Simulation summary

Experimentally, C20H8F10O4 (P-1) has a volume of 11.55 Å³/atom (203 K, diffraction). C20H8F10O4 [P-1] was studied in r²SCAN+rVV10, where its atomic volume equals 10.3 Å³/atom.

Within DFT (PBEsol), gamma-Ge2SiN4 ((001)-plane biaxial strain: -1.5%) is found to have a lowest q = 0 optical phonon frequency ν_opt (minus sign if imaginary) of 138.9 cm-1, a mean high-frequency relative permittivity of 6.219 and a direction-averaged n(0) of 2.494.

Nb6C2ON3 [Cm] (-2.4% biaxial strain in the (001) plane) was studied in SevenNet-l3i5 (machine-learned potential), where its atomic volume equals 11.6 Å³/atom.

Within PET-OMat-S (machine-learned potential), Ir8Ag5Rh [Amm2] is found to have a formation energy of 0.23 eV atom⁻¹.

Within r²SCAN+rVV10, C14H32Gd2O28 [P-1] is found to have a bulk modulus of 34 GPa.

Within r2SCAN meta-GGA, Sr3Au4Al7 [C2/m] is found to have a D(E_F) of 0.38 per eV per atom.

The (210) face of VCoSi [Pnma] was studied in r2SCAN meta-GGA, where its WF equals 4.83 eV.

Within r2SCAN meta-GGA, LaRh4Bi [F-43m] is found to have an atomic volume of 18.3 Å³/atom.

Within r²SCAN+U+rVV10, V3SBr7 [Cm] is found to have a net magnetization of 0.55 μB per atom.

In experiments on Mg3Al2Si3O12 (Ia-3d), the volume is 9.36 Å³/atom (100 K, diffraction). Within vdW-DF3-opt2, pyrope (Mg3Al2Si3O12) is found to have an atomic volume of 9.5 Å³/atom.

NiSi2 [I4/mcm] (same cell size and shape as NiAl2) was studied in r2SCAN meta-GGA, where its mean distance to the closest neighbouring atom equals 2.476 Å and its mean Si-site bond distance (CN = 15) equals 2.853 Å.

Experimentally, Cs2ZnGe3S8 (P21/c) has a volume of 27.55 Å³/atom (293 K, diffraction). Cs2ZnGe3S8 [P21/c] was studied in DFT-LDA, where its atomic volume equals 25.2 Å³/atom.

BaNiSe2 [P4/nmm] was studied in r2SCAN meta-GGA, where its atomic volume equals 25.2 Å³/atom.

A Mg vacancy defect in orthorhombic MgSiN2 was studied in r²SCAN with HSE06 band edges (remark: further charges may be stable), where its zero-phonon line for electron capture in charge state -1 equals 3.45 eV, its Franck–Condon relaxation energy on electron trapping by the -1 charge state equals 0.78 eV, its average phonon energy ⟨ħω⟩ for electron trapping at a defect of charge -1 equals 86 meV, its lower bound to the Huang-Rhys S factor for electron capture at a centre in charge state -1 equals 9.0, its classical electron capture barrier ΔE_b (initial charge -1) equals 2.29 eV and its peak photon energy emitted if electron capture by the -1 charge state is radiative equals 2.67 eV.

Sr2AlSbS5 [Cmc21] was studied in r2SCAN meta-GGA, where its principal component of the electric field gradient at the aluminum site equals -1.19 ×10²¹ V/m², its electric field gradient asymmetry η at the aluminum nucleus equals 0.44, its magnitude of the Al quadrupole coupling constant equals 4.23 MHz, its Al NQR frequency ν_NQR (highest line) equals 1.23 MHz, its principal component of the electric field gradient at the antimony site equals -17.5 ×10²¹ V/m² and its electric field gradient asymmetry η at the antimony nucleus equals 0.06.

Within r²SCAN shifted to the HSE06 gap+SOC, Pa(SO4)2Br [P-3m1] is found to have a calculated energy difference ΔE (absorption onset minus band gap) of 0.01 eV, an optical absorption edge at 10 μm⁻¹ (direct transitions only) of 2.57 eV, an α at 589 nm (direct transitions only) of 0.00 per μm and a theoretical maximum power conversion efficiency of a 0.5 μm thick solar cell from direct absorption of 14.7 %.